DFT results

r²SCAN predicts that the (021) facet of Y₆RuRh₅ [Cmmm] (terminated by Rh over Y, Rh, Y and Ru) has a work function of 3.4 eV. r²SCAN predicts that Hf₃In₂Ga [P4/mmm] has a density of 11.42 g/cm³, an energy above competing phases of 49 meV/atom, a cohesive energy of 4.78 eV/atom and a states at Fermi level of 0.54 per eV per atom. GGA-PBEsol predicts that SrAu₂GeS₂Se₂ [C2] has a highest zone-centre vibration of the computed cell of 359.6 cm⁻¹. Experiment gives SrBiO2Cl (Cmcm) a band gap of 3.5 eV (powder). HSE predicts that SrBiO₂Cl [Cmcm] has a calculated least direct gap of 4.60 eV, a calculated band gap with spin-orbit coupling of 4.22 eV and a calculated least direct gap with spin-orbit coupling of 4.28 eV. r²SCAN+rVV10 shifted to the HSE06 gap predicts that Tl2NbBr2Cl4 [C2/m] has a refractive index at 589 nm (along b) of 2.19, a refractive index at 589 nm (nearly perpendicular to the ab plane) of 2.21 and a refractive index at 589 nm (at 4° from a) of 2.25. r²SCAN gives Ti₂V₃C₄ [C2/m] a net moment of 0.0 μB per atom. r²SCAN+U gives ZnCo2SbO6 [P1] a Neel temperature of 64 K, a mean field temperature of 98 K, a Curie Weiss temperature of -7.8 K, a magnon bandwidth of 29 meV, a fastest magnon speed of 6.3 km/s and a slowest magnon speed of 3.4 km/s. r²SCAN predicts that Ba₄YPt₃O₁₂ [C2/m] has a bulk modulus of 110 GPa. r²SCAN+rVV10 with HSE06 band edges predicts that Fm-3m BaS(100) on P212121 Ag2GeO3(001) has a valence offset (film less substrate) of -0.09 eV and a conduction offset (film less substrate) of 1.74 eV. r²SCAN gives RaCuTe₂O₇ [Ama2] an energy of formation of -1.5 eV per atom. r²SCAN gives Cu₂MnGaS₄ [I-42m] (remark: without LO-TO splitting) a top optical phonon of 350 cm⁻¹. r²SCAN predicts that perovskite-type TbRh₃B has an electrons per atom (filled shells, Tb 5d) of 2.0, a band centre from the Fermi level (filled shells, Tb 5d) of -2.67 eV, an electrons per atom (filled shells, Rh 4d) of 8.3, a band centre from the Fermi level (filled shells, Rh 4d) of -2.55 eV, an electrons per atom (filled shells, B 2p) of 2.4 and a band centre from the Fermi level (filled shells, B 2p) of -4.34 eV. r²SCAN predicts that Cs4RbAu5 [I4/m] has an energy of formation of -0.3 eV per atom. r²SCAN predicts that Ni₅GaAl₂ [Cmmm] has a field gradient Vzz (Ga) of 5.07 ×10²¹ V/m², a field gradient's asymmetry (Ga) of 0.08, a quadrupole coupling size (Ga) of 20.9 MHz, a highest NQR line (Ga) of 10.5 MHz, a field gradient Vzz (Al) of 0.49 ×10²¹ V/m² and a field gradient's asymmetry (Al) of 0.16. r²SCAN+rVV10 with HSE06 band edges gives Er on Cs's site in CsErZnSe3 [Cmcm] (remark: 4f levels left out) a transition level above valence band (+2/0) of 2.07 eV, a transition level below conduction band (+2/0) of 0.98 eV, a transition level above valence band (0/-1) of 2.38 eV, a transition level below conduction band (0/-1) of 0.67 eV, a transition level above valence band (-1/-2) of 2.70 eV and a transition level below conduction band (-1/-2) of 0.35 eV. r²SCAN with HSE06 band edges predicts that a vacant oxygen site in larnite (Ca₂SiO₄) (Wyckoff position 4e (0.15, 0.17, 0.14), at the chemical potential limit most favorable to the defect) has a formation energy with Fermi level in mid gap of 0.45 eV.